Simulation summary

orthorhombic Th₂Hg₃Sn₃ (Pmmm) was studied in r²SCAN, where its V/N equals 26.0 Å³ per atom.
orthorhombic Sc₂Ni₂Si₃ (Cmcm) (non-spin-polarized) was studied in r²SCAN, where its V/N equals 14.6 Å³ per atom.
Within PET-OMat-S (machine-learned potential), AgCu4NiIn2 (Pm) is found to have a V/N of 14.8 Å³ per atom.
tetragonal Sc₂AuAg (P4/mmm) was studied in r²SCAN, where its V/N equals 19.6 Å³ per atom.
Within r²SCAN+rVV10, monoclinic La₆SiSb₂Te₃ (C2/m) is found to have a V/N of 33.7 Å³ per atom.
B2 cobalt aluminide (Pm3̄m) was studied in HSEsol, where its V/N equals 10.9 Å³ per atom.
Within GGA-PBEsol, orthorhombic Zr₃Ru (Immm) is found to have a V/N of 19.3 Å³ per atom.
Within MACE-MPA-0 (machine-learned potential), tetragonal Ni₉Al₂Si (P4/mmm) (pressurized to 1.5 GPa) is found to have a V/N of 11.0 Å³ per atom.
Within r²SCAN, orthorhombic lithium thiogallate is found to have a V/N of 20.1 Å³ per atom. When LiGaS2 (Pna21) is measured, the volume is 20.01 Å³/atom (diffraction).
tetragonal RuCoNiAl₃ (P4mm) was studied in r²SCAN+rVV10, where its V/N equals 12.1 Å³ per atom.
Within r²SCAN, rhombohedral Sr₂LaRh₉ (R3̄m) is found to have a V/N of 18.2 Å³ per atom.
Within r²SCAN+U+rVV10, monoclinic TlCa₂MnCl₈ (P2/m) is found to have a V/N of 26.5 Å³ per atom.